First-principles data

r²SCAN+U gives Mg₈Mn₃O₁₁ (space group R3̄m) a number of electrons in occupied 3d states per Mn atom of 5.2, a VBM-referenced center of mass of the occupied Mn 3d partial DOS of -2.60 eV, a number of electrons in occupied 2p states per O atom of 5.5 and a VBM-referenced center of mass of the occupied O 2p partial DOS of -3.51 eV. r²SCAN+U predicts that LiMoO₂ (space group Pmmn) has a volume per atom of 10.2 A^3/atom. r²SCAN+U+rVV10 gives AgCu₂PdCl₆ (space group P1̄) a ρλ product along the least favorable axis of 84.9 ×10⁻¹⁶ Ω m² and a transport spin polarization of 100 %. DFT (r2SCAN) predicts that PdTi₄S₈ (space group C2/m) has a ρλ product along the least favorable axis of 94.9 ×10⁻¹⁶ Ω m². PET-OMAD-S (machine-learned potential) gives a neutral He interstitial in La2AuGa7 (space group P-4m2) (30-atom cell, from the pure elements) a defect formation energy of 1.46 eV. r²SCAN+rVV10 predicts that ordered Cd₀.₂₅Zn₀.₇₅Se (space group Amm2) has a calculated band-gap energy of 1.46 eV. Measurements on Cd0.25Zn0.75Se (alloy, F-43m) find a band gap of 2.46 eV (film, 15 K, photoluminescence). hybrid DFT (HSE06) gives ZrNi₂Si₂ (space group I4/mmm) ((001) biaxial strain, ε = +1.2%) a wavenumber of the lowest-lying optical phonon at the Brillouin zone centre (negative if imaginary) of 167.3 cm^-1. DFT-LDA predicts that a neutral mercury monovacancy (V_Hg) (site 3 of 5) in MgHg₅SeTe₅ (space group P1) (36-atom supercell, referenced to the pure elements) (remark: doubtful: it includes the strain energy of another functional's geometry) has a defect formation energy of 1.92 eV. r²SCAN+rVV10 predicts that polar orthorhombic hafnia-type HfO₂(100) with a K(110) overlayer (remark: this method failed a lab check: a work of adhesion's change between two substrates) has a work of separation of 0.630 J/m2, a W_adh (upper limit 2 × metal surface energy) of 0.265 J/m2 and a contact angle of 0 deg. r²SCAN+rVV10 gives the (10-10) surface of ZrI3 (space group P63/mcm) (ending in I over ZrI) a work function φ of 3.90 eV. DFT-LDA predicts that BaSiTe3 (space group C2/m) has a calculated min. direct gap of 1.089 eV. r²SCAN+rVV10 gives C15H6F4INO (space group P21) a N NQCC (absolute value) of 3.57 MHz, a highest ν_NQR(N) of 2.91 MHz, a V_zz at the I nucleus of 116 ×10²¹ V/m², a η_Q(I) of 0.10, an I NQCC (absolute value) of 1933 MHz and a highest ν_NQR(I) of 579 MHz. HSE06+SOC gives n-type carriers in Ba₄Bi₂O (space group I4/mmm) a thermoelectric power (TEP) at 900 K with doping of 1e+18 per cubic centimetre of -128 uV/K, a thermoelectric power (TEP) at 900 K with doping of 1e+19 per cubic centimetre of -267 uV/K and a thermoelectric power (TEP) at 900 K with doping of 1e+20 per cubic centimetre of -127 uV/K. GAM gives C₆Cl₂N₂S₄ (space group P2₁/c) (at p = 2 GPa) a directionally averaged hole effective mass (harmonic mean) of 2.309 mₑ. HSE06+SOC predicts that electrons in alpha-Na2PtO3 (space group C2/c) has a peak thermoelectric power factor per relaxation time at room temperature of 9.9 ×10¹⁰ W/(m K² s), a peak thermoelectric power factor per relaxation time at 600 K of 21 ×10¹⁰ W/(m K² s) and a peak thermoelectric power factor per relaxation time at 900 K of 26 ×10¹⁰ W/(m K² s). SCAN predicts that LiNbIrAl (space group P4̄3m) has an electronic density of states near the Fermi level (within about 0.4 eV) of 0.325 states/eV per atom. hybrid DFT (HSE06) gives MgVN₂ (space group R3̄m) (ferromagnetic) a largest local magnetic moment (spin contribution) of 0.900 μ_B. MACE-MPA-0 (machine-learned potential) predicts that CdScSbS (space group R3m) has a modulus of rigidity (Hill average) of 7.85 GPa, a VRH Young's modulus of 21.83 GPa, a c11 of 42.70 GPa, a c12 of 26.51 GPa, a c13 of 27.79 GPa and a c33 of 51.76 GPa. an estimate of Ce³⁺'s light (PBEsol ΔSCF and a learned potential's force constants) predicts that SrB2S4 (space group R-3) has an estimated ΔE_Stokes(Ce³⁺) of 0.37 eV and an estimated FWHM of each of the two Ce³⁺ emission bands at room temperature of 238 meV. r²SCAN+rVV10 gives SbOSe (space group C2) an energy above the convex hull of 116 meV atom⁻¹, a cohesive energy of 3.57 eV atom⁻¹, a density of 5.66 g/cm^3 and a ΔE_f with SOC of -0.781 eV atom⁻¹. DFT (r2SCAN) predicts that YSc2Ga9 (space group P4/mmm) has a V_zz at the Y nucleus of 1.94 ×10²¹ V/m², a η_Q(Y) of 0.00, a V_zz at the Sc nucleus of -0.48 ×10²¹ V/m², a η_Q(Sc) of 0.00, a Sc NQCC (absolute value) of 2.54 MHz and a highest ν_NQR(Sc) of 0.543 MHz. DFT (r2SCAN) predicts that ZrAl2 (space group P63/mmc) has a modulus of rigidity (G) of 99.0 GPa, an E of 234 GPa, a Poisson ratio (ν) of 0.18, a density of 4.57 g/cm^3, a modulus of hydrostatic compression of 122 GPa and a universal anisotropic index of 0.03. Experimentally, ZrAl2 (C14, MgZn2 type Laves phase, P63/mmc) has a density of 4.56 g/cm³ (calculated from X-ray cell). DFT (r2SCAN) predicts that Hf₂Zr₂Co₂In₅ (space group P2/m) has a maximum sphere-projected spin moment of 0.98 μ_B. r²SCAN+rVV10 predicts that amorphous In95Ga5 oxide (remark: a learned potential made the glass; this method failed its lab check; its conductivities tend to be low) has a κ_AF at room temperature of 0.770 W/(m K) and a thermal diffusivity D at room temperature of 0.315 mm²/s. DFT (r2SCAN) gives Fe₃Zn₁₀ (space group Fmm2) a ρλ product along the least favorable axis of 25.3 ×10⁻¹⁶ Ω m² and a transport spin polarization of 86 %. r²SCAN+rVV10 gives La₆P₂NTe₃ (space group C2/m) a reflectance at 450 nm of 27 %, a reflectance at 550 nm of 26 %, a reflectance at 633 nm of 22 % and a reflectance at 650 nm of 21 %. DFT (r2SCAN) predicts that Hf3Cu8 (space group Pnma) has a first-neighbor distance r(Cu–Cu) of 2.38 Å and a NN Hf–Cu separation of 2.62 Å. DFT (r2SCAN) gives CaPt₂Cu₃ (space group P6/mmm) a ⟨q_Bader⟩(Ca) of 1.43 e, a ⟨q_Bader⟩(Pt) of -0.83 e and a ⟨q_Bader⟩(Cu) of 0.08 e. DFT (r2SCAN) predicts that a self-trapped electron in Mg2ZnSeS2 (space group Cmc21) (remark: no self-trapped carrier was found) has a polaron self-trapping energy of 0.00 eV. r²SCAN+rVV10 with HSE06 band edges gives a BiOCl(001)/BiOI(001) heterostructure a valence band offset E_v(BiOCl) − E_v(BiOI) of -1.02 eV and a conduction band offset E_c(BiOCl) − E_c(BiOI) of 0.327 eV. DFT (r2SCAN) predicts that YIr₃B (space group Pm3̄m) has an incompressibility of 236 GPa. rVV10 predicts that 1T-PdSe2 (space group P-3m1) has a c33 of 65.53 GPa, a c44 of 13.13 GPa and a Voigt-Reuss-Hill Poisson ratio ν_VRH of 0.344.